* orthorhombic perovskite EuRhO3: r2SCAN meta-GGA magnetization M 1.2 μB per atom
* Ca3TiO5 in I4/mcm, #140: r2SCAN+rVV10 magnetization M 0.0 μB per atom
* Cu2Ti3Nb(PO4)6 in R3: r2SCAN+U magnetization M 0.0 μB per atom
* Sc2Pd3PtGa2 in P3m1, #156: r2SCAN meta-GGA magnetization M 0.0 μB per atom
* C8H9F8N4NiP in C2/c: r2SCAN+rVV10 magnetization M 0.0 μB per atom
* SrYb2(PO4)2·2H2O in C2/m, #12: r2SCAN meta-GGA magnetization M 0.0 μB per atom
* N-Nb2O5: r2SCAN+rVV10 magnetization M 0.0 μB per atom
* V6Fe3B in Cmcm, #63: r2SCAN meta-GGA magnetization M 0.1 μB per atom
* NbVCo in P4122: GGA-PBEsol magnetization M 0.0 μB per atom
* GdNiO2 in C2/m: r2SCAN+U magnetization M 0.0 μB per atom
* Mn2Fe3 in Fmmm, #69, at 12 GPa: r2SCAN meta-GGA magnetization M 1.8 μB per atom
* Ag2Pb2NpO6 in C2/m, #12: r2SCAN+U magnetization M 0.1 μB per atom
* HgNb6S8 in P-3, #147: r2SCAN meta-GGA magnetization M 0.0 μB per atom
* Sc3SnN2 in P63/mmc, #194: r2SCAN meta-GGA magnetization M 0.0 μB per atom
* L10 MnPd in P4/mmm, #123, +3% uniaxial strain along [001]: HSE06 hybrid DFT magnetization M 0.0 μB per atom
* Co4PdZn5 in P21, #4: GGA-PBEsol magnetization M 0.5 μB per atom
* marcasite LiO2: r2SCAN meta-GGA magnetization M 0.0 μB per atom
* CuAs2O4 in P42/mbc: vdW-DF3-opt2 magnetization M 0.1 μB per atom [measured: net moment 0.15 μB/atom (at 1.85 K, by SQUID magnetometry, on randomly oriented crystals)]
* Na3Np2HfS6 in C2/m, #12: r2SCAN meta-GGA magnetization M 0.0 μB per atom
* Fe2P5O15 in Pc, #7: r2SCAN+U magnetization M 0.0 μB per atom
* CaCo2F6 in P-31m, #162: r2SCAN+U magnetization M 0.7 μB per atom
* PtTe5 in P21/m: r2SCAN+rVV10 magnetization M 0.0 μB per atom
* CaCuGeO4·H2O in P21/c, #14: r2SCAN+U magnetization M 0.0 μB per atom
* MnFe2Al3 in P4/mmm, #123, at 12 GPa: r2SCAN meta-GGA magnetization M 0.5 μB per atom